Simulation summary

Formula; Space group; Case; expt.; Method; Remark; Result
tetragonal sodium tellurate (Na₂TeO₄); I4/mmm; -; -; HSE06 hybrid DFT; -; theoretical Eg^dir 3.759 eV
GaIn3P4; Pmn21; -; In0.75Ga0.25P (P63mc): band gap 1.6 eV (nanostructure, 10 K, photoluminescence assigned to band-to-band emission); r2SCAN meta-GGA; -; theoretical Eg^dir 1.313 eV
rhombohedral ordered Cd₀.₆Hg₀.₄Te; R3m; -; -; HSE06 hybrid DFT; -; "theoretical Eg^dir 0.685 eV; harmonic average of the effective mass of holes over crystal directions 0.128 m0"
K3Zn2F7; I4/mmm; -; -; r²SCAN50; -; theoretical Eg^dir 12.11 eV
InGa6P7; R3m; -1% biaxial strain in the (0001) plane; -; HSE06 hybrid DFT; -; "theoretical Eg^dir 2.133 eV; elastic strain energy 2.584 meV atom⁻¹; mean in-plane stress (negative in compression) -1.990 GPa"
hexagonal Zn₃S₂Se; P6₃mc; external pressure of 2 GPa; -; B3PW91; -; theoretical Eg^dir 3.267 eV
alpha-Si3N4; P31c; -; optical gap 5.6 eV (powder, diffuse reflectance edge); WC; -; theoretical Eg^dir 4.668 eV
monoclinic LuBS₃; C2/m; using the LaBS₃ cell parameters; -; DFT (PBEsol); -; theoretical Eg^dir 1.826 eV
trigonal CuMgNaF₆(11-20) slab; P312; t_film = 5.1 Å; -; r2SCAN meta-GGA; doubtful: the run may have ended in a false, metastable or unconverged electronic or spin state; theoretical Eg^dir 0.884 eV
Au3PSe4; Pmn21; -; -; HSE06 hybrid DFT; -; theoretical Eg^dir 0.765 eV
trigonal Pt₃SnS₄Se₄; P3m1; -; -; SCAN+rVV10; -; theoretical Eg^dir 1.047 eV
orthorhombic ordered Mg₀.₅Zn₀.₅O; Pmmn; (100) plane strained biaxially by +1.5%; Mg0.5Zn0.5O (alloy, P63mc): band gap 4.5 eV (film); r2SCAN meta-GGA; -; theoretical Eg^dir 3.413 eV